[r²SCAN] HfTa2C3 (hafnium tantalum carbide) (#164): net spin moment = 0.0 μ_B/atom
[r²SCAN] Na3PdRh3S8 (sodium palladium rhodium sulfide) (#166): Pd 4d orbital occupancy per atom = 8.5, barycentre of the filled part of the Pd 4d band referenced to the valence band edge Ev = -3.90 eV, Rh 4d orbital occupancy per atom = 7.8, barycentre of the filled part of the Rh 4d band referenced to the valence band edge Ev = -2.41 eV, S 3p orbital occupancy per atom = 4.6, barycentre of the filled part of the S 3p band referenced to the valence band edge Ev = -3.19 eV
[r²SCAN+rVV10] BaDy2S4 (Pnma): atomic volume = 25 Å³ per atom
[r²SCAN shifted to the HSE06 gap+SOC] NaCaBiO3 (sodium calcium bismuth oxide) (#15): calculated absorption onset energy minus bandgap = 0.01 eV, energy at which direct absorption first reaches 10 per micrometre = 2.66 eV, direct contribution to the absorption coefficient at 589 nm = 0.00 per μm, ideal PCE at 0.5 μm absorber thickness (direct transitions only) = 14.5 %
[r²SCAN] Fr2NbOF5 (#107): calculated smallest direct gap = 5.05 eV, calculated band-gap energy (incl. SOC) = 4.94 eV, calculated lowest direct bandgap including spin-orbit interaction = 4.94 eV
[r²SCAN+U+rVV10] WOCl3 (#136): hole effective mass in the ab plane = 18 m₀, effective hole mass along the crystallographic c axis = 22 m₀
[r²SCAN] Y3CrO6 (R-3), (21-31) surface: surface energy γ = 1.4 J/m^2
[r²SCAN+SOC] ZnHfF6 (Fm-3m): energy separation of the spin-split valence bands = 0.00 meV, spin-splitting coefficient αVB = 0.00 eV Å, spin splitting of the conduction band = 0.00 meV, conduction band spin splitting parameter αc = 0.00 eV Å
[r²SCAN] MgTl on amorphous ZrO2 (remark: a learned potential made the glass): vacuum WF of the gate electrode with the dielectric removed = 3.501 eV, unrelaxed work of separation = 1.635 J/m^2
[r²SCAN+rVV10] Y2BiS (R-3m): EFG tensor eigenvalue Vzz for S = -2.01 ×10²¹ V/m², S-site field-gradient asymmetry parameter = 0.00, S NQCC (absolute value) = 3.38 MHz, highest NQR transition frequency for S = 1.69 MHz
[r²SCAN+U] SrTi4O8 (C2/m): effective mass of holes in the b direction = 1.7 m₀, hole mass 3° off the c-axis = 5.9 m₀
[r²SCAN+rVV10] KBa2NpS5 (potassium barium neptunium sulfide) (#71): electron DOS mass mde = 5.8 m₀, electron effective density of states (Nc) at 300 K = 3.5e+20 per cm³, separation between the lowest conduction band and the next one of the same spin = 0.07 eV, effective hole mass = 2.8 m₀, valence-band density-of-states effective mass = 4.9 m₀, effective density of states for holes at T = 300 K = 2.7e+20 per cm³
[r²SCAN] Ra2PdO4 (radium palladium oxide) (#139): mean Bader charge on radium atoms = 1.60 e, mean Bader charge on palladium atoms = 1.38 e, mean Bader charge on oxygen atoms = -1.14 e
[MACE-MPA-0 (machine-learned potential)] Cu2GeS2Se (#44), biaxially strained by +1% in the (001) plane: strain energy = 0.886 meV per atom, average in-plane stress (tensile positive) = 0.711 GPa
[HSE06] In in place of Si at the interface of SiO2 on Si(111), abrupt model, 1.95×10¹⁴ per cm² (remark: an idealized interface; this method failed its lab check): impurity energy at the interface relative to the Si interior = -0.41 eV
[HSE06] CaLaNpO6 (calcium lanthanum neptunium oxide) (#163): calculated smallest direct gap = 3.03 eV, calculated band-gap energy (incl. SOC) = 2.68 eV, calculated lowest direct bandgap including spin-orbit interaction = 2.68 eV
[r²SCAN+U] BaMn2AmO5 (P4/mmm): net spin moment = 0.7 μ_B/atom
[r²SCAN] Sc4GeAs2Se (#10): mean imaginary part of the interband dielectric function from 800 to 2500 nm = 16
[revTPSS] orthorhombic CaCl2 (Pnnm): atomic volume = 29 Å³ per atom; vs observed: volume = 28.09 Å³/atom (diffraction)
[r²SCAN+U+rVV10] In2CrCl2F2 (#2): ΔE_hull = 48 meV per atom, volumetric mass density = 4.35 g/cm^3
[r²SCAN] PtN2 (platinum nitride) (#205), 600 K: cubic anharmonicity of the forces at classical thermal amplitudes as a percentage of the harmonic term = 11, percentage of the inverse lifetime of heat-carrying phonons due to four-phonon collisions = 5, percentage contribution of tunneling to thermal conductivity = 0.00
[r²SCAN with HSE06 band edges] Si(111) with a Ta2Si overlayer, with interfacial Te (remark: this method failed its lab check): electron barrier height = 0.36 eV, hole barrier height = 0.76 eV
[r²SCAN] CuAg5 (P4/mmm): formation energy per atom = 0.0 eV/atom
[AM05] rock-salt SrO (Fm-3m): atomic volume = 17 Å³ per atom; vs observed: volume = 14.99 Å³/atom (diffraction)